CrO3V (R-3, No. 148)
functional: r2SCAN+U
Neel temperature: 143 K
mean field temperature: 216 K
Curie Weiss temperature: -48 K
magnon bandwidth: 58 meV
fastest magnon speed: 7.1 km/s
slowest magnon speed: 4.4 km/s
experiment: CrO3V (phase not stated): Néel temperature = 163 K (approximate)

KMgPuBr6 (P-31c)
functional: r2SCAN+rVV10 shifted to the HSE06 gap
onset of direct absorption at 1 per μm: 5.32 eV
calculated onset above band gap: 1.92 eV
onset of direct absorption at 10 per μm: 5.92 eV
direct absorption at 589 nm: 0.00 per μm
efficiency of an ideal solar cell 0.5 μm thick by direct absorption: 0.2 %

K4Se2SnTe2 (Pnma, No. 62)
functional: r2SCAN+rVV10 shifted to the HSE06 gap
calculated onset above band gap: 0.06 eV
onset of direct absorption at 10 per μm: 2.81 eV
direct absorption at 589 nm: 0.00 per μm
efficiency of an ideal solar cell 0.5 μm thick by direct absorption: 12.5 %

Pb(110) [Fm-3m] deposited on Bi12GeO20(110) [I23]
functional: r2SCAN+rVV10 with HSE06 band edges
remark: this method failed a lab check: a barrier's change between two metals on one substrate
hole barrier: 2.59 eV

CdH2O7P2 (C2/c, No. 15)
functional: r2SCAN
shear modulus: 27.8 GPa
Young's modulus: 71.7 GPa
Poisson ratio: 0.29
density: 3.50 g/cm³
hydrostatic bulk modulus: 52.9 GPa
universal anisotropy index: 1.5

Ti3TaNi12 (P4/mmm)
functional: r2SCAN
states at the Fermi level: 0.69 per eV per atom

CoPt5 (P4/mmm)
functional: r2SCAN
remark: the magnetic order is undecided
net moment: 0.63 μB per atom

PtRh4Ru4 (I4/mmm, No. 139)
functional: r2SCAN
remark: metallic, and in good metals electrons carry most of the heat
bulk over shear modulus: 1.65
longitudinal sound speed: 6.35 km/s
transverse sound speed: 3.68 km/s
mean sound speed: 4.09 km/s
Debye temperature: 507 K
minimum lattice thermal conductivity: 1.3 W/(m K)

Al4La3Ni4 (I-43m, No. 217)
functional: r2SCAN
volume: 19.2 Å³ per atom

BaRh2Ge4S6 (Pbca), at 600 K
functional: r2SCAN
cubic forces at classical thermal displacements percent of harmonic: 20
four phonon percent of heat carrying phonons scattering: 9
tunnelling percent of conductivity: 11

GeRb2Se4Zn (I-42m, No. 121), at 600 K
functional: r2SCAN+rVV10
median speed (heat carriers along the worst direction): 1.2 km/s
median lifetime (heat carriers along the worst direction): 4.2 ps

(0 1 0)-oriented In3La7O2 surface (Cmmm, No. 65)
functional: RPBE
remark: on (010), next to In and La
energy of N2's fragments side by side in RPBE: -0.83 eV

Cs2UIBr5 (I4mm)
functional: r2SCAN+U
site moments (U): 1.97 μB

O2Ru (P42/mnm, No. 136), -2.25% biaxial strain in the (001) plane
functional: HISS
volume: 9.9 Å³ per atom
experiment: unstrained O2Ru (P42/mnm): volume = 10.45 Å³/atom (diffraction)

Cu12GaZn3 (P4/mmm, No. 123)
functional: r2SCAN
colour CIELAB (L*): 87
colour CIELAB (a*): 5
colour CIELAB (b*): 16
colour CIELAB (C*): 17

Ag5MgSc6 (Immm, No. 71)
functional: r2SCAN
reflectance (450 nm): 41 %
reflectance (550 nm): 40 %
reflectance (633 nm): 44 %
reflectance (650 nm): 46 %

Y3Cu4Ge2 (P-62m)
functional: r2SCAN
field gradient Vzz (Y): 4.18 ×10²¹ V/m²
field gradient's asymmetry (Y): 0.72
field gradient Vzz (Ge): -10.8 ×10²¹ V/m²
field gradient's asymmetry (Ge): 0.00
quadrupole coupling size (Ge): 51.1 MHz
highest NQR line (Ge): 8.51 MHz

SrLaMgTaO6 (Pc), Ti on Ta's site
functional: DD-RSH-CAM
transition level above valence band (+1/-1): 2.02 eV
transition level below conduction band (+1/-1): 5.16 eV
transition level above valence band (-1/-2): 5.40 eV

(1 0 0)-oriented In5Sr surface (Cmmm, No. 65), 9.4 Å film
functional: PBEsol
calculated band gap: 0.00 eV

Co2Sc (P63/mmc, No. 194)
functional: r2SCAN
states at the Fermi level per eV per atom of its element (Sc 3d): 0.46
states at the Fermi level per eV per atom of its element (Co 3d): 0.86

LaY5SbAs5 (P1)
functional: PET-OMAD-S (machine-learned potential)
transverse speed of sound in a polycrystal: 2.543 km/s
elastic Debye temperature: 286.9 K

Dy3NSe3 (Pnma, No. 62)
functional: r2SCAN
remark: 4f levels left out
calculated band gap: 1.54 eV

F6InTi (P-1, No. 2)
functional: r2SCAN+U
energy of formation: -3.25 eV per atom

F6LiMgY (P312, No. 149)
functional: r2SCAN
net moment: 0.00 μB per atom